half-Heusler HfIrSb was studied in r2SCAN, where its distance to the next valence band equals 0.00 eV.

Ba4Zn3Fe2Si3O16 in P21 was studied in HSE06, where its calculated band gap equals 3.2 eV.

Fe₃O₂F₅ in Cc was studied in r2SCAN+U, where its largest atomic moment equals 3.99 μB, its magnetisation equals 0.00 T and its lead of parallel spins over the best other order equals -180 meV per magnetic atom.

Within r2SCAN, Sr2Ni4Ga3Sn in P-4m2 is found to have a width of hyperbolic range of 0.00 eV and a mean interband ε2 from 800 to 2500 nm of 38.

amorphous In76Si24 oxide was studied in r2SCAN+rVV10 (remark: a learned potential made the glass), where its mean Born charge (In) equals 3.25 e, its mean Born charge (O) equals -2.01 e and its mean Born charge (Si) equals 3.26 e.

Within HSE06, KTaN2 in Pna21 is found to have a calculated band gap of 3.5 eV. Experiment gives KTaN2 (Pbca) a band gap of 2.5 eV (powder, diffuse reflectance).

Within r2SCAN+SOC, KYCdBr₆ in P3̄1c is found to have a valence spin splitting of 0.00 meV, a valence spin splitting coefficient α of 0.00 eV Å, a conduction spin splitting of 0.00 meV and a conduction spin splitting coefficient α of 0.00 eV Å.

Within r2SCAN, C40 molybdenum disilicide (at T = 300 K) is found to have a cubic forces at classical thermal displacements percent of harmonic of 11, a four phonon percent of heat carrying phonons scattering of 3 and a tunnelling percent of conductivity of 1.

Within r2SCAN+U, KCrV₂O₇ in P2/c (at T = 300 K) is found to have a frequency below which heat is carried in 100 nm grains (50%) of 77 cm-1 and a frequency below which heat is carried in 100 nm grains (90%) of 337 cm-1.

Within r2SCAN+rVV10, C₆H₆IKO₄S in P2₁/c is found to have a bulk modulus of 13 GPa.

Within r2SCAN+rVV10 with the gap of HSE06, with independent particles, In₄SnS₈ (stannum indium sulfide) in R3m is found to have a highest principal long-wave refractive index of 2.56 and an energy of the single oscillator that stands for its dispersion of 5.5 eV.

Within r2SCAN+rVV10 shifted to the HSE06 gap, VO3 in C2/m is found to have a refractive index at long wavelengths of 2.03, an electronic permittivity of 4.13, a refractive index at 589 nm of 2.12, a birefringence at long wavelengths of 0.103, a birefringence at 589 nm of 0.089 and an onset of direct absorption at 1 per μm of 3.72 eV.

Cl on Te's site next to a vacancy of Cd in zinc-blende CdTe in F-43m was studied in HSE06, where its binding energy (positive if they attract) (Cl_Te(+1) + v_Cd(0) → Cl_Te–v_Cd(+1)) equals 0.62 eV and its binding energy (positive if they attract) (Cl_Te(+1) + v_Cd(-2) → Cl_Te–v_Cd(-1)) equals 1.07 eV.

ZrGe₂Si in Cmcm was studied in r2SCAN, where its energy of formation equals -0.4 eV/atom.

BaPbTaNbO₆ in F4̄3m was studied in HISS+SOC, where its calculated band gap equals 0.0 eV.

Ca3Th2HfAs6 in C2/m was studied in r2SCAN+rVV10, where its quadrupole coupling size (Hf) equals 57.6 MHz and its highest NQR line (Hf) equals 12.0 MHz.

ramsdellite titanium dioxide in Pnma was studied in r2SCAN+rVV10, where its bulk modulus equals 91 GPa. In the lab, it shows a bulk modulus of 309 GPa (quasi-hydrostatic compression in a laser-heated diamond anvil cell).

Within a fit to the RPA's screening (on r2SCAN's bands), AgInF4 in R-3m is found to have an inverse range of the screening of 1.44 Å⁻¹.

InBi (indium bismuthide) in Fm3̄m was studied in r2SCAN+rVV10, where its band centre from the Fermi level (filled shells, Bi 6p) equals -2.58 eV.

MnCrTi3(PO4)6 in P1 was studied in r2SCAN+U, where its electron density of states mass equals 5.0 m_e, its effective density of conduction states at 300 K equals 2.8e+20 per cm³, its distance to the next conduction band of its spin equals 2.33 eV, its distance to the conduction bottom of the other spin equals 2.00 eV, its hole mass equals 11 m_e and its hole density of states mass equals 8.1 m_e.

Within r2SCAN, Sr5AgGa2 in I4/mcm is found to have an interband ε2 (0.5 eV) of 63, an interband ε2 (0.75 eV) of 38, an interband ε2 (1 eV) of 25, an interband ε2 (1.25 eV) of 18, an interband ε2 (1.5 eV) of 15 and an interband ε2 (2 eV) of 13.

Within r2SCAN, AgTaF₆ (silver hexafluorotantalate) in P4₂/mcm is found to have an electron mass (in the ab plane) of 1.1 m_e and an electron mass (along c) of 1.6 m_e.

Within PBEsol, SnSi₅ in Imm2 (under uniaxial strain of -4.5% in the [001] direction) is found to have a calculated band gap of 0.0 eV.

Within r2SCAN, high-temperature LiTa₃O₈ in Pmma is found to have an energy of formation of -3.0 eV/atom.

Gd2AlGe6 in C2/m was studied in r2SCAN, where its nearest neighbours (Ge–Ge) equals 2.48 Å, its nearest neighbours (Al–Ge) equals 2.49 Å and its nearest neighbours (Gd–Ge) equals 3.07 Å.

K₄CoP₂S₈ in P1̄ was studied in r2SCAN+rVV10, where its volume equals 25 Å³/atom.

Within r2SCAN, L12 MnPt₃ in Pm3̄m (-1% (111) biaxial strain) is found to have a density of states within about 0.2 eV of the Fermi level of 0.689 states/eV per atom, a mean Fermi velocity of 4.823 10⁵ m/s, a spin polarisation near the Fermi level of 21.46 %, a largest spin moment on one atom of 4.109 μB, an energy relative to the unstrained cell of 4.128 meV/atom and a mean in-plane stress, positive in tension of -4.552 GPa. Experiment gives unstrained MnPt3 (Cu3Au type, Pm-3m) an ordered moment of 3.64 μB (for Mn, ordered state).

Na₂MgSn in P6₃/mmc (at T = 300 K) was studied in r2SCAN, where its frequency below which heat is carried (50%) equals 50 cm-1 and its frequency below which heat is carried (90%) equals 111 cm-1.

Within r2SCAN, Nb₆CrRh in I4/mmm is found to have a nearest neighbours (Nb–Cr) of 2.76 Å, a nearest neighbours (Nb–Rh) of 2.76 Å and a nearest neighbours (Nb–Nb) of 2.80 Å.

Within HSE06, S on As's site in Na3AsS3 in P213 is found to have a transition level above valence band (+1/-1) of 1.65 eV and a transition level below conduction band (+1/-1) of 1.78 eV.

Interstitial Li in orthorhombic-I ZrO2 in Pbca was studied in r2SCAN with HSE06 band edges (remark: further charges may be stable), where its zero phonon line (hole capture at charge 0) equals 4.91 eV, its relaxation energy (hole capture at charge 0) equals 0.71 eV, its mean phonon energy (hole capture at charge 0) equals 70 meV, its lower bound on the Huang Rhys factor (hole capture at charge 0) equals 10.2, its classical barrier to nonradiative capture (hole capture at charge 0) equals 6.16 eV and its emission peak if radiative (hole capture at charge 0) equals 4.20 eV.

Within r2SCAN with HSE06 band edges, interstitial antimony (Sbᵢ) in monoclinic sodium antimony disulfide in C2/c (remark: further charges may be stable) is found to have a zero phonon line (electron capture at charge 0) of 0.88 eV, a relaxation energy (electron capture at charge 0) of 0.70 eV, a mean phonon energy (electron capture at charge 0) of 16 meV, a lower bound on the Huang Rhys factor (electron capture at charge 0) of 43.8 and a classical barrier to nonradiative capture (electron capture at charge 0) of 0.01 eV.